DFT results

With DFT (r2SCAN), we obtain for Ca₂Pt₃Ga in R-3m a theoretical Eg of 0.0 eV.

With DFT (r2SCAN), we obtain for the YNiO₃(100) surface in Pnma (terminated by 2 O over Y) an average surface stress (fxx + fyy)/2 (positive in tension) of 1.3 N/m.

Calculations on Ca₂N in R-3m with BEEF-vdW yield an a-axis length of 3.617 Å and a lattice parameter c of 19.267 Å. When Ca2N (R-3m) is measured, a = 3.638 Å (anti-CdCl2 type).

Calculations on InAsO₄ in Cmcm with PET-OMat-S+D3(BJ) (machine-learned potential) yield a bulk modulus of 82 GPa.

Calculations on GaAl2PAs2 in Immm with GFN1-xTB (tight binding) yield a lowest q = 0 optical phonon frequency ν_opt (minus sign if imaginary) of 103.0 cm⁻¹.

Calculations on TiV₂Mn₃ in P4/mmm with PET-OMat-S (machine-learned potential) yield a bulk modulus of 199 GPa.

Calculations on CaCoRuSi₂ in I-4m2 with DFT (r2SCAN) yield an average Bader charge of Ca of 1.40 e, an average Bader charge of Co of -0.42 e, an average Bader charge of Ru of -1.34 e and an average Bader charge of Si of 0.18 e.

With DFT (r2SCAN), we obtain for the (001) surface of beta-TiFeH in Pmma (ending in half a plane of H over Ti) a magnetization integrated within the sphere around each topmost Ti atom of 0.60 Bohr magnetons and a magnetization integrated within the sphere around each topmost Fe atom of 2.02 Bohr magnetons.

Calculations on the Cu₂ZnSnTe₂Se₂(001) surface in C2 (terminated by a half-occupied layer of Zn over Te) with r²SCAN+rVV10 yield an outward displacement of the outermost Zn atoms relative to the slab centre of -1.76 Å.

With DFT (r2SCAN), we obtain for Nb2Cr3Si in R-3m a theoretical Eg of 0.0 eV.

With r²SCAN+rVV10, we obtain for amorphous tantalum germanium zinc aluminum oxide (Ge/(Ta+Ge+Zn+Al) = 0.25, Zn/(Ta+Ge+Zn+Al) = 0.09, Al/(Ta+Ge+Zn+Al) = 0.08) (remark: a learned potential made the glass) an electronic dielectric constant of 3.81 and an ε(0) of 14.4.

Calculations on the LiLaPd₆B(111) surface in F-43m with DFT (r2SCAN) yield an E_surf of 1.2 J/m2.

Calculations on BaSrBiAsO₆ in R3 with PET-OMat-S (machine-learned potential) yield an atomic volume of 15 Å³/atom.

Calculations on SrNi3 in R-3m with hybrid DFT (HSE06) (remark: without LO-TO splitting) yield an ω_max(Γ) of 196 cm⁻¹.

With hybrid DFT (HSE06), we obtain for alpha-K₂Hg₃Ge₂S₈ a theoretical minimum vertical gap between the valence and conduction bands of 2.99 eV, a theoretical band gap including spin-orbit coupling of 2.32 eV and a theoretical spin-orbit-corrected direct band-gap energy of 2.96 eV. When K2Hg3Ge2S8 (Aea2) is measured, the band gap is 2.64 eV (powder, 298 K, diffuse reflectance).

With DFT (r2SCAN), we obtain for HfZn2Al3 in Cmmm a density of states at the Fermi level with spin-orbit coupling of 0.24 per eV per atom and a SOC-corrected cohesive energy of 3.52 eV atom⁻¹.

With r²SCAN+U, we obtain for NaPuF₄ in P4/mmm an occupation n_6d per Pu atom of 0.9, an occupied Pu 6d band center relative to the valence band maximum of -6.16 eV, an occupation n_5f per Pu atom of 5.2, an occupied Pu 5f band center relative to the valence band maximum of -0.58 eV, an occupation n_2p per F atom of 5.6 and an occupied F 2p band center relative to the valence band maximum of -5.38 eV.

Calculations on LiY in Cmmm with DFT (r2SCAN) (remark: doubtful: the cell and its end members may not have kept one structure) yield a mixing energy relative to Li and Y in the P63/mmc structure of 134.8 meV atom⁻¹.

Calculations on TaTi3C4 in Pm-3m with PET-MAD-S 1.6 (machine-learned potential) (remark: without LO-TO splitting) yield an ω_max(Γ) of 588 cm⁻¹.

Calculations on Mo2W7 in P-3m1 with HSEsol yield a theoretical Eg of 0.0 eV.

With r²SCAN+U and HSE06, we obtain for NiIrF₆ in R-3 a high-frequency dielectric constant of 2.85, an ε_ionic of 1.90, a RI of 1.69, a Δn of 0.032, a reflectance R (hν < Eg) of 0.065 and an electronic contribution to the polarizability of 8.82 Å³ per formula unit.

Calculations on Hf₂Co₂Cu in Immm with DFT (r2SCAN) yield a mean-field critical temperature of 350 K and a Weiss constant θ of 312 K.

With DFT (r2SCAN), we obtain for BaSrCu2Se2F2 in P4mm (remark: signs depend on the cell's orientation) a r13^el of 0.59 pm/V, a r33^el of 0.02 pm/V and a r51^el of 0.85 pm/V.

Calculations on Ti2CSb in R-3m with SevenNet-l3i5 (machine-learned potential) yield an E_form of -0.8 eV atom⁻¹.

With r²SCAN+rVV10, we obtain for CaCdSe₂ in R-3m a net spin moment of 0.0 μ_B/atom.

With r²SCAN+rVV10, we obtain for a sheet of HfMo2O8 in P-3m1 (2 layers) a cleavage energy of 0.5 J/m2.

Calculations on Y2Cu2Sn in P2/m with DFT (LDA) yield a DOS within ~0.4 eV of EF of 0.669 states/eV per atom.

With DFT (r2SCAN), we obtain for Ca₄IrIn in C2/c a ħω_p of 2.24 eV, a root mean square (RMS) electron velocity on the Fermi surface of 3.90 ×10⁵ m/s, a ρλ of 40.6 ×10⁻¹⁶ Ω m², a minimum plasma frequency of 2.08 eV, a largest principal value of ωp of 2.43 eV and a product of bulk resistivity and mean free path (ρ0λ) along the optimal axis of 35.4 ×10⁻¹⁶ Ω m².

Calculations on Ca₂GaNbO₆ in C2/m with DFT (r2SCAN) yield a mean atoms-in-molecules (AIM) basin volume for Ca of 11.7 Å³, a mean atoms-in-molecules (AIM) basin volume for Ga of 6.8 Å³, a mean atoms-in-molecules (AIM) basin volume for Nb of 8.7 Å³ and a mean atoms-in-molecules (AIM) basin volume for O of 12.8 Å³.

Calculations on InS in Pnnm with r²SCAN + SOC yield a thermoelectric power of the undoped crystal at 900 K with density-of-states scattering of -621 uV/K.

Calculations on Sr₆N₂Te₃ in I4/mmm with r²SCAN+rVV10 yield a bulk modulus of 41 GPa.

With MACE-MPA-0 (machine-learned potential), we obtain for InGa2Al3Sb6 in P3m1 (at 4 GPa) a lowest q = 0 optical phonon frequency ν_opt (minus sign if imaginary) of 25.51 cm⁻¹.